Calculated properties

With r²SCAN with HSE06 band edges, we obtain for a substitutional N impurity at the S site in tin disulfide (SnS2) in Fd-3m (in the growth regime where the defect forms most readily) an E_form at the VBM (q = +3) of 0.90 eV, an E_form at the VBM (q = +2) of 1.55 eV, an E_form at the VBM (q = 0) of 3.25 eV and an E_form at the VBM (q = -1) of 4.59 eV.

Calculations on cesium thiocyanate (CsSCN) in Pnma with r²SCAN+D3 yield an enthalpy of formation of -0.6 eV/atom. Experiment gives it a formation enthalpy of -50 kcal/mol (298 K, thiocyanate).

Calculations on Ca2Cu (1 0 0) in Pnma (a half layer of Ca termination above a half layer of Ca and Cu) with r²SCAN+rVV10 yield a surface energy of 0.7 J/m².

With DFT (r2SCAN), we obtain for Rh12Ir3Cu in P4/mmm an imaginary dielectric function ε2 (interband only) at 3 eV of 16 and an imaginary dielectric function ε2 (interband only) at 5 eV of 4.2.

Calculations on ScCu4Ga in F-43m with DFT (r2SCAN) yield a volume per atom of 14 Å³/atom.

With r²SCAN+rVV10, we obtain for Al2SeS2 in C2/m a C46 of -1.9 GPa.

Calculations on Pt3InSb in P-6m2 with DFT (r2SCAN) yield an enthalpy of formation of -0.3 eV/atom.

With DFT (r2SCAN), we obtain for Mg2AgAu4Zn in P4/mmm a maximum ρλ over the transport axes of 11.9 ×10⁻¹⁶ Ω m².

With DFT (r2SCAN), we obtain for Y3IrAl3GeSi in P-6 a G of 76.5 GPa, a Young's modulus (Y) of 184 GPa, a Poisson's ratio ν of 0.21, a density ρ of 6.06 g/cc, a K of 103 GPa and a universal anisotropic index of 0.35.

With r²SCAN+rVV10, we obtain for a (0 0 1)-oriented surface of IST (In3SbTe2) in Immm (a half layer of InSb termination above In) a surface energy of 0.6 J/m².

With DFT (r2SCAN), we obtain for HfNbRh6 in P4/mmm a Bader volume averaged over Hf sites of 11.6 Å³, a Bader volume averaged over Nb sites of 11.9 Å³ and a Bader volume averaged over Rh sites of 15.7 Å³.

Calculations on Mg2STe in P3m1 with DFT (r2SCAN) yield a volume per atom of 28 Å³/atom.

With DFT (r2SCAN), we obtain for Ba3EuNb2O9 in P-3m1 a Ba 5d PDOS at EF (states/eV/Ba atom) of 0.025, a Eu 5d PDOS at EF (states/eV/Eu atom) of 0.096, a Eu 4f PDOS at EF (states/eV/Eu atom) of 3.16, a Nb 4d PDOS at EF (states/eV/Nb atom) of 0.31 and an O 2p PDOS at EF (states/eV/O atom) of 0.017.

Calculations on antimony selenoiodide (SbSeI) in Pnma with DFT-PBEsol (remark: the highest of several in any direction) yield a LO phonon frequency at Γ of 211 cm-1.

Calculations on Rb2Zr3OF12 in R-3m (at T = 300 K) with DFT (r2SCAN) yield a phonon thermal conductivity (κph) of 1.3 W/(m·K), a lattice thermal conductivity without isotope scattering of 1.3 W/(m·K), a lattice contribution to the thermal conductivity with 100 nm grains of 1.2 W/(m·K), a thermal diffusivity of the lattice of 0.53 mm²/s, an isochoric heat capacity Cv of 2.43 MJ/(m³ K) and an anharmonic phonon linewidth as a percentage of phonon frequency (weighted by heat capacity) of 3.3.

Calculations on Ca3CoMnO6 in C2/c (double counting: fixed, bands: pbesol, kelvin: 600) with PBEsol+DMFT at 600 K with a fixed double counting, paramagnetic yield a gap in the paramagnetic DMFT spectral function of 1.73 eV, a largest screened local moment along one axis from paramagnetic DMFT of 2.86 μB and a max. local √⟨m_z²⟩ (DMFT) of 3.10 μB. In the lab, Ca3CoMnO6 (R-3c) shows a band gap of 1.73 eV (film, UV-visible absorption).